[r2SCAN shifted to the HSE06 gap] monoclinic Rb3PrPm2O6 [C2/m, No. 12]: refractive index at long wavelengths = 1.86, electronic permittivity = 3.44, refractive index at 589 nm = 1.89, birefringence at long wavelengths = 0.081, birefringence at 589 nm = 0.087, Abbe number = 36
[r2SCAN+U] rhombohedral BaMn(BO3)2 [R-3, No. 148], absolute temperature 600 K: frequency below which heat is carried (50%) = 64 cm-1, frequency below which heat is carried (90%) = 327 cm-1
[WC] cubic potassium tantalate: volume = 12.7 Å³ per atom [measured: volume = 12.69 Å³/atom (298 K, diffraction)]
[r²SCAN] CrIr5 [Amm2], neutral Cr vacancy, 36-atom cell, Cr-rich: defect formation energy = 2.27 eV
[r²SCAN] Cr3Rh3S8 [P-1]: net moment = 0.00 μB per atom
[r2SCAN+rVV10] monoclinic Na3Bi2UTe6 [C2/m, No. 12]: net moment = 0.00 μB per atom
[r2SCAN and HSE06] monoclinic Np(PO4)F [P2_1/c, No. 14]: static permittivity = 11.3
[HSE06] monoclinic Ba(BF4)2 (barium tetrafluoroborate) [C2/m, No. 12], (100)-oriented surface, F-terminated, with B beneath, from the bulk band edges: surface ionization energy = 12.47 eV
[r2SCAN+rVV10] triclinic Cu4OI2 [P-1, No. 2]: volume = 21.0 Å³ per atom
[r²SCAN] orthorhombic PuNiC2 [Amm2, No. 38]: energy of formation = -0.23 eV per atom
[r2SCAN+rVV10] KCdI2Br [P21/m]: energy of formation = -1.18 eV per atom
[r2SCAN with HSE06 band edges] orthorhombic LaInS3 [Pnma, No. 62], sulfur vacancy defect (VS), Wyckoff 4c, x = 0.35, y = 0.25, z = 0.51, in the chemical potential limit that most favors the defect (remark: further charges may be stable): formation energy with Fermi level at valence band top (charge +2) = -1.42 eV, formation energy with Fermi level at valence band top (charge 0) = 1.46 eV
[HSE06 + SOC] tetragonal perovskite barium titanate, p-type conduction: Seebeck coefficient at 900 K (doping 1e+18 per cm³) = 758 μV/K, Seebeck coefficient at 900 K (doping 1e+19 per cm³) = 559 μV/K, Seebeck coefficient at 900 K (doping 1e+20 per cm³) = 362 μV/K, Seebeck coefficient at 900 K (doping 1e+21 per cm³) = 173 μV/K
[r²SCAN] tetragonal Y3Ir2Ga [P4/mmm, No. 123]: bulk modulus = 106 GPa
[r2SCAN+U+rVV10] Mg3CoBr8 [R-3m]: quadrupole coupling size (Co) = 82.3 MHz, highest NQR line (Co) = 17.6 MHz
[r2SCAN+rVV10] orthorhombic KLiPu2Te4 [Cmcm, No. 63]: energy of formation = -1.38 eV per atom
[r2SCAN+U] Fr2NaNiF6 [I4/mmm]: mean spins with what they induce (Ni) = 1 μB
[r²SCAN] orthorhombic Mg3Au3Zn2 [Immm, No. 71]: colour CIELAB (L*) = 92, colour CIELAB (a*) = 0.00, colour CIELAB (b*) = -1, colour CIELAB (C*) = 1
[r²SCAN] TlCuUS4 [P21/m]: magnetisation = 0.10 T, spin polarisation at Fermi level = 48 %
[r2SCAN with HSE06 band edges] cubic Li3NbO4 (lithium orthoniobate) [I-43m, No. 217], erbium replacing lithium (ErLi) (remark: further charges may be stable): zero phonon line (hole capture at charge +1) = 4.26 eV, relaxation energy (hole capture at charge +1) = 1.14 eV, mean phonon energy (hole capture at charge +1) = 71 meV, lower bound on the Huang Rhys factor (hole capture at charge +1) = 16.0, classical barrier to nonradiative capture (hole capture at charge +1) = 2.12 eV, emission peak if radiative (hole capture at charge +1) = 3.11 eV
[r2SCAN+rVV10 with HSE06 band edges] ML GeS supported on TiC(100) (remark: the sheet didn't stay whole; this method failed a lab check: a barrier's change between two contacts, against spectra): electron barrier = 1.909 eV, hole barrier = 0.49 eV
[r²SCAN] monoclinic Pd8Si2Sb [C2/m, No. 12]: interband ε2 (0.5 eV) = 53, interband ε2 (0.75 eV) = 29, interband ε2 (1 eV) = 26, interband ε2 (1.25 eV) = 21, interband ε2 (1.5 eV) = 20, interband ε2 (2 eV) = 17
[r²SCAN] tetragonal LaIrPdSn2 [P4/nmm, No. 129], Sn-119 Moessbauer spectrometry: mean isomer shift against CaSnO3 or SnO2 = 1.66 mm/s
[r2SCAN + SOC] tetragonal PrBi2O4Br [P4/mmm, No. 123]: undoped Seebeck coefficient (a, 900 K) = -549 μV/K, undoped Seebeck coefficient (c, 900 K) = -248 μV/K
[r²SCAN] Cr5Ge [Cmmm]: net moment = 0.00 μB per atom
[r²SCAN] orthorhombic Ba2GeSe4 [Ama2, No. 40], -2.4% isotropic strain within the (001) plane: static permittivity = 10.9
[r2SCAN+U] Fe2V4O13 [P21/c]: net moment = 0.00 μB per atom
[r²SCAN] Pb2BrF3 [C2/m]: mean Bader basin volume (Pb) = 22.4 Å³, mean Bader basin volume (Br) = 37.6 Å³, mean Bader basin volume (F) = 13.5 Å³
[r²SCAN] hexagonal Zr6GaSb2 [P-62m, No. 189]: states at the Fermi level per eV per atom of its element (Zr 4d) = 0.40, states at the Fermi level per eV per atom of its element (Ga 4s) = 0.006, states at the Fermi level per eV per atom of its element (Ga 4p) = 0.051, states at the Fermi level per eV per atom of its element (Sb 5s) = 0.001, states at the Fermi level per eV per atom of its element (Sb 5p) = 0.054
[HSE06 + SOC] monoclinic BaSnS2 [P2_1/c, No. 14], p-type conduction: Seebeck coefficient at 900 K (doping 1e+18 per cm³) = 657 μV/K, Seebeck coefficient at 900 K (doping 1e+19 per cm³) = 459 μV/K, Seebeck coefficient at 900 K (doping 1e+20 per cm³) = 269 μV/K, Seebeck coefficient at 900 K (doping 1e+21 per cm³) = 107 μV/K
[r²SCAN] hexagonal PdAg [P-6m2, No. 187]: interband ε2 (3 eV) = 11, interband ε2 (5 eV) = 4.5
[PBEsol] triclinic Ba2OHI [P-1, No. 2], ordered P-1 structure with 43% unlike-atom pairs (remark: doubtful: it relaxed to a cell whose proportions differ from the given one's by over 8%): volume = 28.6 Å³ per atom